Computed values

## TlCrGeTe3 (P21/m)
r²SCAN+rVV10 results
6s orbital population per Tl atom (occupied states): 1.9
band center ε_6s − EF of occupied Tl states: -5.60 eV
6p orbital population per Tl atom (occupied states): 1.1
3d orbital population per Cr atom (occupied states): 4.8
band center ε_3d − EF of occupied Cr states: -2.46 eV
4s orbital population per Ge atom (occupied states): 1.6

## LaPdGa2 (Cmmm)
r2SCAN meta-GGA results
elastic constant C44: 45.8 GPa
elastic constant C55: 25.8 GPa
elastic constant C66: 51.9 GPa

## MgZnO2 (C2/m)
DFT (PBEsol) results
remark: without LO-TO splitting
highest phonon wavenumber at q = 0 (without LO–TO splitting): 533 cm^-1

## Sc3SiN2(10-10) (P6_3/mmc)
r2SCAN meta-GGA results
work function φ: 2.85 eV

## ScPd4Au4 (I4/mmm)
r2SCAN meta-GGA results
elastic constant C11: 244 GPa
elastic constant C12: 107 GPa
elastic constant C13: 138 GPa
elastic constant C33: 198 GPa
elastic constant C44: 67.6 GPa
elastic constant C66: 35.1 GPa

## VCoB3 (Cmcm), (151) surface, no spin
DFT (PBEsol) results
work function φ: 4.88 eV

## A-type Pr2O3
HSE06 hybrid DFT results
remark: 4f levels left out
calculated band gap Eg: 5.20 eV
measured: band gap = 3.9 eV (single crystal, optical absorption edge)

## In3AsSe2S(110) (Pmn2_1), S-terminated, with InSe beneath
r²SCAN+rVV10 results
change in distance of the outermost S atoms from the slab midplane on relaxation: -0.03 Å

## Cr2Pu3N6 (I4/mmm)
HSE06 hybrid DFT results
calculated band gap Eg: 0.00 eV

## Cu2PtGa (P4/mmm)
r2SCAN meta-GGA results
bare plasma frequency ωpl: 7.00 eV
Fermi velocity vF (rms): 7.65 ×10⁵ m/s
λ × ρ0: 8.54 ×10⁻¹⁶ Ω m²
minimum plasma frequency: 5.78 eV
largest principal plasma frequency: 7.54 eV
resistivity scaling figure of merit ρλ for the best axis: 8.06 ×10⁻¹⁶ Ω m²

## Hf3SiC2 (P6_3/mmc)
r2SCAN meta-GGA results
5d orbital population per Hf atom (occupied states): 2.9
3p orbital population per Si atom (occupied states): 2.8
band center ε_3p − EF of occupied Si states: -3.02 eV
2p orbital population per C atom (occupied states): 3.3
band center ε_2p − EF of occupied C states: -3.54 eV

## In3Sb (Pmmm)
r²SCAN+rVV10 results
CIE 1976 lightness: 94
a* (CIELAB colour): -1
b* (CIELAB color): 1
chroma C*: 1

## Nb2S9 (P-1), chlorine replacing sulfur, site 2i at 0.4 0.09 0.21
r²SCAN+rVV10 with HSE06 band edges results
FWHM at 300 K of the luminescence from electron capture by a centre of charge 0: 0.25 eV

## Rb2Sc2In2O7 (P-31m)
r2SCAN meta-GGA results
In–O nearest-neighbor distance: 2.03 Å
Sc–O nearest-neighbor distance: 2.13 Å
Rb–O nearest-neighbor distance: 3.07 Å

## Ag6MnBr12 (R-3)
r²SCAN+U+rVV10 results
density of electronic states at εF: 0.64 per eV per atom

## Ti3Mo2Al2C3 (R3m), neutral oxygen at an interstitial site, 40-atom cell
r2SCAN meta-GGA results
largest host-atom relaxation distance: 0.126 Å

## Rb6PbBr8 (R-3)
r²SCAN+rVV10 shifted to the HSE06 gap results
energy at which direct absorption first reaches 1 per micrometre: 4.99 eV
calculated energy difference ΔE (absorption onset minus band gap): 0.06 eV
energy at which direct absorption first reaches 10 per micrometre: 4.99 eV
direct contribution to the absorption coefficient at 589 nm: 0.00 per μm
maximum theoretical PV efficiency for a 0.5-micrometer-thick absorber (direct absorption only): 0.0 %

## tau-Co23B6
r2SCAN meta-GGA results
pressure coefficient dω/dp of the highest optical phonon: 4.3 cm-1/GPa
Grüneisen parameter γi of the highest-wavenumber mode: 1.73
lowest mode Grüneisen constant from 50 cm-1 upwards: 0.26
bulk modulus B: 235 GPa

## Mg3In2Ga2 (P-1)
r2SCAN meta-GGA results
EFG Vzz (In): 6.25 ×10²¹ V/m²
η of the EFG at In: 0.75
size of the In NMR quadrupolar coupling CQ: 117 MHz
In NQR frequency ν_NQR (highest line): 18.5 MHz
EFG Vzz (Ga): -5.60 ×10²¹ V/m²
η of the EFG at Ga: 0.75

## CrNi5 (P4/mmm)
WC results
density of states N(E) averaged over approximately EF ± 0.2 eV: 1.531 states/eV per atom
spin polarization near EF: -48.01 %
largest on-site spin moment: 0.627 μB

## La2HgS4 (C2/m)
HSE06 hybrid DFT results
calculated band gap Eg: 3.08 eV

## K3InAs2 (Ibam)
HSE06 with spin-orbit coupling results
Eg,dir − Eg (HSE06+SOC): 0.00 eV
Eg(HSE06) − Eg(HSE06+SOC): 0.06 eV

## UPSe (P4/nmm)
r2SCAN meta-GGA results
average interband ε₂ between 800 and 2500 nm: 19

## C3O6N8(001) (P2_12_12)
r²SCAN+rVV10 results
surface energy σ: 0.15 J/m^2